[GGA-PBEsol] SrAl4 in I4/mmm: density = 2.990 g/cm³, mean distance to the nearest neighbour = 2.777 Å, lattice constant a = 4.403 Å, lattice constant c = 11.20 Å, mean distance from the Al site to its first shell of neighbours = 2.659 Å; vs experiment: density = 2.948 g/cm³ (X-ray density), a = 4.461, c = 11.209 Å
[r²SCAN+rVV10] BaPt2Cd2 in I4/mmm: density = 10.68 g/cm³, energy above competing phases = 10 meV/atom, cohesive energy = 4.02 eV/atom, states at Fermi level = 0.367 per eV per atom
[r²SCAN] LiSr2CuH6 in Pm-3m: strongest infrared line = 508 cm⁻¹, strength of the strongest infrared line = 14073 km/mol per formula unit, strength per volume of all the infrared lines = 191.70 km/mol per Å³, share of the strongest infrared line in the strength of all = 68 %, highest vibration at Γ, without the longitudinal shift = 1255 cm⁻¹
[LAK] RbZnP in P63/mmc: volume = 27 Å³/atom
[r²SCAN] PtAl4 in I4/mmm: volume = 15 Å³/atom
[LDA+SOC] wurtzite SiGe in P63mc, -0.8% biaxial strain in the (0001) plane (remark: doubtful: the gap is so narrow that the bands may be inverted): hole mass (harmonic mean over directions) = 0.167 m_e
[r²SCAN] rock-salt AgCl in Fm-3m: lattice constant a = 5.541 Å, density = 5.596 g/cm³, mean distance to the nearest neighbour = 2.770 Å; vs experiment: a = 5.545 Å (rock salt, 293 K), density = 5.56 g/cm³ (single crystal, 293 K)
[r²SCAN] La2Pd2CuAl5 in Ibam: density = 5.80 g/cm³, energy above competing phases = 29 meV/atom, cohesive energy = 4.49 eV/atom, states at Fermi level = 0.47 per eV per atom
[GGA-PBE] wurtzite silicon carbide, pressure: 1.5 GPa (remark: without LO-TO splitting): highest zone-center phonon frequency = 822 cm-1; vs experiment: SiC (3C (zinc blende), F-43m) at ambient pressure: highest zone-centre phonon = 797.5 cm⁻¹ (292 K, FTIR reflectance)
[r²SCAN] Ga4Al2O9 in P-3c1: volume = 9 Å³/atom
[r²SCAN] Ca2Pt2Tl in Immm: density = 9.82 g/cm³, energy above competing phases = 26 meV/atom, cohesive energy = 4.35 eV/atom, states at Fermi level = 0.43 per eV per atom
[GGA-PBEsol] TiMoN in I-4m2 (remark: without LO-TO splitting): highest zone-center phonon frequency = 670 cm-1
[PET-OMAD-S (machine-learned potential)] B2 CoAl in Pm-3m, -1% biaxial strain in the (001) plane: volume = 11 Å³/atom
[r²SCAN] Li5O2F in P3m1: density = 2.06 g/cm³, energy above competing phases = 47 meV/atom, cohesive energy = 4.04 eV/atom
[G₀W₀@r²SCAN (with r²SCAN's spin-orbit coupling added)] Ge3Si2H2I2 in P-3m1: calculated least direct gap by G0W0 with spin-orbit coupling = 2.01 eV, calculated excess of the least direct gap over the band gap by G0W0 with spin-orbit coupling = 0.00 eV
[GGA-PBEsol] Au (gold) in Fm-3m, pressure: 6 GPa: elastic constant C44 = 45.23 GPa, Poisson's ratio (Hill average) = 0.432, longitudinal speed of sound in a polycrystal = 3.538 km/s, transverse speed of sound in a polycrystal = 1.222 km/s, elastic Debye temperature = 162.6 K; vs experiment: Au (Fm-3m) at ambient pressure: Poisson's ratio = 0.44 (polycrystal, 295 K), longitudinal speed of sound = 3240 m/s, or 3.24 km/s (293 K, hard drawn), transverse speed of sound = 1.176 km/s (298 K, quasi-isotropic), Debye temperature = 164 K (calorimetric, from T-cubed law below 20 K); Au (cubic, Fm-3m) at ambient pressure: C44 = 42 GPa (single crystal, 296.5 K)
[GGA-PBEsol] γ-copper(I) iodide: hole mass (harmonic mean over directions) = 0.371 m_e; vs experiment: hole mass = 1.4 m_e (γ)
[r²SCAN+rVV10] KFeI4 in P4/nbm: largest atomic moment = 3.70 μB, magnetisation = 0.00 T, lead of parallel spins over the best other order = -31 meV per magnetic atom
[r²SCAN] HfPtSi2 in Pmc21, (010) face, 6.8 Å thick film (remark: doubtful: it includes the strain energy of another functional's geometry): surface energy = 2.6 J/m2
[GGA-PBEsol] HfPtSi in F-43m, (001) in-plane biaxial strain of +1.2%: Poisson's ratio (Hill average) = 0.317, longitudinal speed of sound in a polycrystal = 4.645 km/s, transverse speed of sound in a polycrystal = 2.403 km/s, elastic Debye temperature = 302.5 K
[r²SCAN] double perovskite LiLa2TaO6: share of the lattice thermal conductivity that is tunnelling between modes at 300 K by the Boltzmann equation in r2SCAN = 23 %, ratio of the lattice thermal conductivity in r2SCAN at 300 K in the best direction to that in the worst = 1.4, lattice thermal conductivity in r2SCAN at 300 K in the worst direction = 1.73 W/(m K), mean width of the phonons, as a share of their frequency, in r2SCAN at 300 K = 4.9 %, lattice thermal conductivity in its best direction at 300 K by the Boltzmann equation in r2SCAN = 2.42 W/(m K), free path beyond which half of the heat is carried at 300 K by the Boltzmann equation in r2SCAN = 19.4 nm
[PET-OMat-S+D3(BJ) (machine-learned potential)] BaMg2P2 in P-3m1: volume = 24 Å³/atom
[optB86b-vdW] rock-salt SrS in Fm-3m, +1% uniaxial strain along [001] (remark: doubtful): mean electron effective mass = 0.41 m_e
[r²SCAN] ScHfCu2 in Fm-3m, (110) surface: work function = 3.8 eV